DFT results

LaRh6Ge4 (#187) was studied in r2SCAN meta-GGA, where its ρ equals 10.04 g/cm^3, its signed distance to the hull of all other phases (positive above) equals -54 meV atom⁻¹, its cohesive energy per atom equals 5.52 eV/atom and its density of states at the Fermi level equals 0.34 per eV per atom. Within r2SCAN+rVV10, RhPoBr (#12) is found to have a ρ of 8.39 g/cm^3, a signed distance to the hull of all other phases (positive above) of -37 meV atom⁻¹ and a cohesive energy per atom of 3.67 eV/atom. Measurements on CaAu2 (Imma) find a volume of 21.88 Å³/atom (diffraction). Within DFT (PBEsol), CaAu2 (#139) is found to have an atomic volume of 21.7 Å³ per atom. Within r2SCAN+rVV10, Pt2InSe3 (#164) is found to have a ρ of 9.73 g/cm^3, a signed distance to the hull of all other phases (positive above) of 8 meV atom⁻¹, a cohesive energy per atom of 4.34 eV/atom and a density of states at the Fermi level of 0.26 per eV per atom. Within r2SCAN meta-GGA, Zr11Ni8 (Immm) is found to have an atomic volume of 17.6 Å³ per atom. Na3FeF6 (#14) was studied in r2SCAN meta-GGA, where its ρ equals 3.22 g/cm^3, its signed distance to the hull of all other phases (positive above) equals -30 meV atom⁻¹ and its cohesive energy per atom equals 4.20 eV/atom. NbVFe2Sb2 (#115) was studied in PET-OMAD-S (machine-learned potential), where its S-wave velocity of the polycrystalline material equals 2.521 km s⁻¹ and its ΘD (elastic) equals 332.9 K. Within HSE06 hybrid DFT, NaTlF4 (#141) is found to have a calculated energy gap of 3.88 eV. Within r2SCAN meta-GGA, Nb3Re3Si2B (#174) is found to have an atomic volume of 14.2 Å³ per atom. Sr2ZnAs2 (Ibam) was studied in r2SCAN+rVV10, where its net magnetization equals 0.00 μ_B/atom. Within r2SCAN+rVV10, K2ZrS2F2 (#12) is found to have a heat of formation of -2.64 eV/atom. Experimentally, UGa3 (Pm-3m) has a formation enthalpy of -102 kJ/mol (Cu3Au type, 298 K, dynamic differential calorimetry). UGa3 (#221) was studied in r2SCAN meta-GGA, where its heat of formation equals -0.40 eV/atom.